DFT results

1. Y2CuB4O10 [P21/c, No. 14], calculated at 300 K: r²SCAN third- to second-order force ratio F3/F2 in percent at classical thermal displacements 11, percent 4-phonon contribution to τ⁻¹ of heat-carrying phonons 4, wave-like tunneling share of κL in percent 7
2. YbAgGe [P-62m, No. 189]: r²SCAN Re εr at 633 nm wavelength 7.3, ε″(633 nm) 15
3. SrB2O4 [Pbcn], Sm on Sr's site: r²SCAN with HSE06 band edges (remark: 4f levels left out) (+/0) defect level above the top of the valence band 5.51 eV, (+/0) defect level below the bottom of the conduction band 1.32 eV
4. Ca2OsH6 [Fm-3m, No. 225], calculated at 300 K: r²SCAN κ_lat 14 W/(m K), κL (isotopically pure) 15 W/(m K), lattice contribution to the thermal conductivity with 100 nm grains 9.4 W/(m K), thermal diffusivity due to phonons 7.4 mm²/s, isochoric heat capacity Cv 1.95 MJ/(m³ K)
5. Mg4Ag2Au [R-3m, No. 166]: r²SCAN B0 61 GPa
6. amorphous Ga52Ge28W20 oxide: r²SCAN+rVV10 (remark: a learned potential made the glass; the cells have voids; this method failed its lab check; its conductivities tend to be low) κAF at 100 K 0.338 W/(m K), κAF at 150 K 0.432 W/(m K), κAF at 200 K 0.492 W/(m K), κAF at 250 K 0.534 W/(m K), κAF at 400 K 0.604 W/(m K), κAF at 500 K 0.628 W/(m K)
7. VRu4Ga3 [I4/mmm, No. 139]: r²SCAN reflectance dip wavelength 690 nm, minimum reflectance of the dip 52 %
8. PtTe [R-3m, No. 166], +1.6% biaxial (0001) strain at constant perpendicular cell length: HSE06+D3(BJ) (remark: without LO-TO splitting) highest phonon wavenumber at q = 0 (without LO–TO splitting) 189 cm⁻¹ [expt.: PtTe (R-3m): highest zone-centre phonon 185.1 cm⁻¹ (film, Raman)]
9. Ba2Mn2PO3F7 [P21/c]: r²SCAN+U Pugh ratio (K/G) 2.46, longitudinal sound velocity 4.47 km/s, speed of sound (transverse waves) 2.29 km/s, average sound velocity 2.57 km/s, Debye temp. 311 K, minimum lattice thermal conductivity 0.83 W/(m K)
10. PdCu2Be6 [Imma, No. 74], neutral copper vacancy, Cu-rich conditions: r²SCAN+rVV10 E_form 2.24 eV
11. BaMgAsCl [P4/nmm, No. 129]: PBEsol (remark: doubtful) hole effective mass (harmonic mean over directions) 1.704 m_e
12. NbReSSe3 [P3m1, No. 156]: LDA (remark: doubtful: it includes the strain energy of another functional's geometry) formation energy per atom -0.63 eV/atom